According to PBEsol+DMFT, CuCo₃Au₃In₃ [P3m1] has an electronic specific-heat coefficient γ of 41.62 mJ/(mol K²).
According to PBEsol+DMFT, hexagonal FeGe (biaxially strained by -1.5% in the (101̄0) plane) has an electronic specific-heat coefficient γ of 40.64 mJ/(mol K²). As measured, FeGe (P213) has a Sommerfeld coefficient of 10.6 mJ/(mol K²) (at low temperatures, from the heat capacity, on single crystals).
At the PBEsol+DMFT level, Ag₂Li₂MoO₄ [C2/m] shows an electronic specific-heat coefficient γ of 2.772 mJ/(mol K²).
According to PBEsol+DMFT, NbNi3Si4 [R3] has an electronic specific-heat coefficient γ of 9.632 mJ/(mol K²).
According to PBEsol+DMFT, YCo₃B₂ [P6/mmm] has an electronic specific-heat coefficient γ of 9.060 mJ/(mol K²). In the lab, it shows a Sommerfeld coefficient of 13.92 mJ/(mol K²) (specific heat).
According to PBEsol+DMFT, Pd₄Au₃Al [I4/mmm] has an electronic specific-heat coefficient γ of 3.768 mJ/(mol K²).
At the PBEsol+DMFT level, Hf₄NbGa₃ [I4/mmm] shows an electronic specific-heat coefficient γ of 5.944 mJ/(mol K²).
At the PBEsol+DMFT level, NbFe4Pd [F-43m] shows an electronic specific-heat coefficient γ of 164.64 mJ/(mol K²).
According to PBEsol+DMFT, Ti₂MoZr₆N₃ [C2/m] (-3% uniaxial deformation along [010]) has an electronic specific-heat coefficient γ of 30.16 mJ/(mol K²).
According to PBEsol+DMFT, ScRu₂Bi [Fm3̄m] has an electronic specific-heat coefficient γ of 1.008 mJ/(mol K²).
According to PBEsol+DMFT, Ba2Pb2Ta3NbO12 [I4mm] has an electronic specific-heat coefficient γ of 22.46 mJ/(mol K²).
According to PBEsol+DMFT, Ru₂CuAl₄ [R3̄m] has an electronic specific-heat coefficient γ of 4.410 mJ/(mol K²).
At the PBEsol+DMFT level, Au₂NiIn [I4/mmm] shows an electronic specific-heat coefficient γ of 6.448 mJ/(mol K²).
According to PBEsol+DMFT, the (101) surface of TiPd3Zn2 [P4/mmm] (11.0 Å film) has an electronic specific-heat coefficient γ of 16.266 mJ/(mol K²).
At the PBEsol+DMFT level, VP [I4₁md] shows an electronic specific-heat coefficient γ of 0.614 mJ/(mol K²).
According to PBEsol+DMFT, the (110) surface of Zr3RuO [Cmcm] (6.3 Å film) has an electronic specific-heat coefficient γ of 5.860 mJ/(mol K²).
According to PBEsol+DMFT, RuO₂ [C2/m] (biaxially strained by +0.5% in the (001) plane) has an electronic specific-heat coefficient γ of 7.656 mJ/(mol K²). Measurements on RuO2 (P42/mnm) find a Sommerfeld coefficient of 5.13 mJ/(mol K²) (from 1.1 to 10 K, from the heat capacity, on a single crystal).
According to PBEsol+DMFT, Zr₂VC [P6̄m2] has an electronic specific-heat coefficient γ of 14.944 mJ/(mol K²).
At the PBEsol+DMFT level, ScHfCoZn [P4mm] shows an electronic specific-heat coefficient γ of 10.188 mJ/(mol K²).
According to PBEsol+DMFT, Co₂Pt₃Cu₇ [Cmmm] has an electronic specific-heat coefficient γ of 166.3 mJ/(mol K²).
At the PBEsol+DMFT level, RhSn [P6₃/mmc] shows an electronic specific-heat coefficient γ of 1.660 mJ/(mol K²).
According to PBEsol+DMFT, MoPt₂Co [Cmcm] has an electronic specific-heat coefficient γ of 18.620 mJ/(mol K²).
At the PBEsol+DMFT level, RhCuSe4 [P2/m] shows an electronic specific-heat coefficient γ of 2.580 mJ/(mol K²).
According to PBEsol+DMFT, TiV2Ga3 [Cmmm] has an electronic specific-heat coefficient γ of 9.408 mJ/(mol K²).
According to PBEsol+DMFT, ordered RhIn₀.₂₅Al₀.₇₅ [P4/mmm] (biaxially strained by -3% in the (001) plane) has an electronic specific-heat coefficient γ of 1.260 mJ/(mol K²).
According to PBEsol+DMFT, RhPd [R3̄m] has an electronic specific-heat coefficient γ of 8.468 mJ/(mol K²).
According to PBEsol+DMFT, NiCo5Ge3 [P63/mcm] (at 4 GPa) has an electronic specific-heat coefficient γ of 43.992 mJ/(mol K²).
According to PBEsol+DMFT, CrN [I4/m] has an electronic specific-heat coefficient γ of 6.848 mJ/(mol K²).
At the PBEsol+DMFT level, L12 CoPt₃ (+1% uniaxial deformation along [001]) shows an electronic specific-heat coefficient γ of 75.72 mJ/(mol K²).
According to PBEsol+DMFT, 1T-NbSe₂ has an electronic specific-heat coefficient γ of 5.070 mJ/(mol K²). In the lab, NbSe2 (2H, P63/mmc) shows a Sommerfeld coefficient of 18.51 mJ/(mol K²).
According to PBEsol+DMFT, Ni₂Co₃ [I4/mmm] has an electronic specific-heat coefficient γ of 65.75 mJ/(mol K²).
At the PBEsol+DMFT level, TaNbVWTe₈ [Cm] shows an electronic specific-heat coefficient γ of 37.63 mJ/(mol K²).